First-principles data

Calculations on HfTiZn4 in Pmmm, no. 47 with r2SCAN yield a plasma energy of 3.68 eV, a Fermi velocity vF (rms) of 3.54 ×10⁵ m/s, a ρλ of 13.6 ×10⁻¹⁶ Ω m², a minimum plasma frequency of 2.47 eV, a largest intraband plasma frequency of 5.31 eV and a resistivity × MFP along the best axis of 6.75 ×10⁻¹⁶ Ω m². With r2SCAN, we obtain for Ti2InC in R3m a Ti–C nearest-neighbor distance of 2.11 Å and a Ti–In nearest-neighbor distance of 3.03 Å. With r2SCAN, we obtain for Ni2FeAl in Fm-3m, no. 225 a magnetic moment of 0.94 μB per atom. Calculations on a LaNi3/6H-SiC(0001) Schottky junction with r2SCAN yield an interface energy E_int of 0.93 J/m2. With RPA@r2SCAN, we obtain for LaNiAs in I41md a formation energy of -1.10 eV atom⁻¹. Calculations on Y3Rh4Ge4 in Immm with r2SCAN yield a density of states at the Fermi level of 0.45 per eV per atom. Calculations on NaBaAgH4 in P3m1, no. 156 with r2SCAN shifted to the HSE06 gap yield a RI at 589 nm (polarization ⊥ c) of 2.24 and a nc(589 nm) of 2.21. Calculations on BeGeAsP in I212121, no. 24 (evaluated at temperature T = 300 K) with r2SCAN yield a median mean free path Λ of thermal energy carriers of 370 nm, a median group velocity vg of the heat carriers of 3.2 km/s and a median lifetime of the phonons responsible for heat conduction of 100 ps. With HSE06, we obtain for ZnCo2O4 in Fd-3m a computed Eg of 4.01 eV. Measurements on ZnCo2O4 (Fd-3m) find an optical gap of 2.26 eV (film, optical transmission). Calculations on Sc4ZrZn in P4/mmm, no. 123 with r2SCAN (remark: metallic, and in good metals electrons carry most of the heat) yield an electronic part of the thermal conductivity at 300 K derived from the electrical resistivity via the W–F law of 8.5 W/(m K), a Pugh ratio (K/G) of 1.65, a longitudinal sound velocity vL of 5.35 km/s, a transverse sound velocity of 3.10 km/s, a Debye-averaged speed of sound of 3.44 km/s, a T_Debye of 362 K and a minimum lattice thermal conductivity of 0.80 W/(m K). With PBEsol, with HSE06's band energies, we obtain for zinc-blende magnesium telluride an acoustic phonon contribution to electron resistivity (to the nearest 5%) of 15 %, a τm (electrons) of 31 fs, an electron mobility μe along the most favorable axis, from full electron–phonon matrix elements of 150 cm²/(V s), an n-type Seebeck coefficient magnitude predicted by that model for 10¹⁸ carriers/cm³ of 420 μV K⁻¹, a DOS effective mass m*d of electrons with HSE06 band energies of 0.82 m_e and an acoustic-phonon contribution to the hole resistivity, to the nearest 5% of 20 %. Calculations on the Ga2VMoO6(001) surface in C2/c, no. 15 (3 O termination above Ga, from the bulk band edges) with r2SCAN+U yield a CBM depth below vacuum of 3.58 eV. With r2SCAN with HSE06 band edges, we obtain for O-site S (S_O) in CaNb2O4 in Pbcm, no. 57 (4d position, fractional coordinates 0.49, 0.64, 0.25, optimal growth conditions for forming this defect) (remark: further charges may be stable) a formation energy in the -2 charge state with the Fermi level at the valence band maximum of 5.38 eV. With r2SCAN+rVV10, we obtain for MgBi in C2/m a CIELAB lightness of 75, a CIE a* of 6, a b* value of 3 and a CIELAB chroma C* of 7. Calculations on Cu2FeSiS4 in Pmn21, no. 31 (magnetic moments in a 90° spiral) with PBEsol+U yield a largest local magnetic moment (spin contribution) of 3.301 μ_B. Experimentally, Cu2FeSiS4 (Pmn21) has an ordered moment of 2.9 μB (for Fe, 2 K, neutron powder diffraction). Calculations on Sr11InSb9 in Iba2, no. 45 with r2SCAN+rVV10 yield an average volume per atom of 34.1 Å3/atom. Experiment gives Sr11InSb9 (Iba2) a volume of 33.80 Å³/atom (120 K, diffraction).